Simulation summary

| Compound | Symmetry | Theory | Result | lab value |
|---|---|---|---|---|
| Cs3Ce2NpTe6 | C2/m | HSE06 | calculated least direct gap 2.18 eV | - |
| MgZnScAlS5 | P2_1/m, monoclinic | HSE06 | calculated least direct gap 2.56 eV | - |
| CsTlGeS3 | P-1, triclinic | HSE06 | calculated least direct gap 2.94 eV; calculated band gap with spin-orbit coupling 2.61 eV; calculated least direct gap with spin-orbit coupling 2.86 eV | - |
| ScV3O9 | C2/c, monoclinic | HSE06 | calculated least direct gap 4.15 eV; calculated band gap with spin-orbit coupling 4.11 eV | - |
| C10H8O6Zn | C2/c, monoclinic | HSE06 | calculated least direct gap 3.43 eV; calculated band gap with spin-orbit coupling 3.40 eV | - |
| wittichenite BiCu3S3 | - | OFR2 | calculated least direct gap 0.96 eV | BiCu3S3 (P212121): smallest direct gap 1.18 eV (film, 80 K, optical absorption onset) |
| LiNbO3-type MnSnO3 | - | HSE06 | calculated least direct gap 2.16 eV; calculated band gap with spin-orbit coupling 2.05 eV | - |
| TlVF3 | P6_3mc, hexagonal | HSE06 | calculated least direct gap 2.89 eV | - |
| Ba(AsF6)F | P-1, triclinic | HSE06 | calculated least direct gap 6.39 eV; calculated band gap with spin-orbit coupling 6.38 eV | - |
| C6H10S | C2/c, monoclinic | HSE06 | calculated least direct gap 4.80 eV; calculated band gap with spin-orbit coupling 4.72 eV | - |
| Bi4Po3S3 | R3m | HSE06 | calculated least direct gap 0.53 eV; calculated band gap with spin-orbit coupling 0.00 eV | - |
| anti-Ruddlesden-Popper Ca4Sb2O | I4/mmm | HSE06 | calculated least direct gap 1.85 eV; calculated band gap with spin-orbit coupling 1.37 eV | - |
| CsK2CaBr5 | Immm, orthorhombic | r2SCAN+rVV10 | calculated least direct gap 4.62 eV | - |
| Ba4O3 | P-43m, cubic | HSE06 | calculated least direct gap 0.72 eV; calculated band gap with spin-orbit coupling 0.45 eV | - |
| InP2N4 | P-62m, hexagonal | HSE06 | calculated least direct gap 4.20 eV; density 3.99 g/cm³; energy above competing phases -30 meV/atom | - |
| C32H34N4O6 | P-1, triclinic | HSE06 | calculated least direct gap 2.61 eV; calculated band gap with spin-orbit coupling 2.57 eV | - |
| NaLiCoBr4 | I-4, tetragonal | HSE06 | calculated least direct gap 4.39 eV | - |
| CaSO4 | I4_1/amd, tetragonal | HSE06 | calculated least direct gap 8.03 eV; calculated band gap with spin-orbit coupling 8.03 eV | - |
| Cs2MgVCl6 | P-3m1, trigonal | HSE06 | calculated least direct gap 4.58 eV | - |
| Lu4Hf3O12 | P-1, triclinic | HSE06 | calculated least direct gap 6.14 eV; calculated band gap with spin-orbit coupling 6.12 eV | - |
| Ag2HgSnTe3S | Cm | GW (G₀W₀@HSE06) | calculated least direct gap 0.73 eV; quasiparticle weight at valence top 0.75; quasiparticle weight at conduction bottom 0.76; calculated band gap with spin-orbit coupling 0.59 eV; calculated least direct gap with spin-orbit coupling 0.61 eV | - |
| SrV2F6 | P-31m, trigonal | HSE06 | calculated least direct gap 3.65 eV | - |
| Ba3Sc2H2O5 | I4/mmm | HSE06 | calculated least direct gap 5.08 eV; calculated band gap with spin-orbit coupling 4.95 eV | - |
| C10H10O2S2 | P2_1, monoclinic | HSE06 | calculated least direct gap 4.39 eV; calculated band gap with spin-orbit coupling 4.24 eV | - |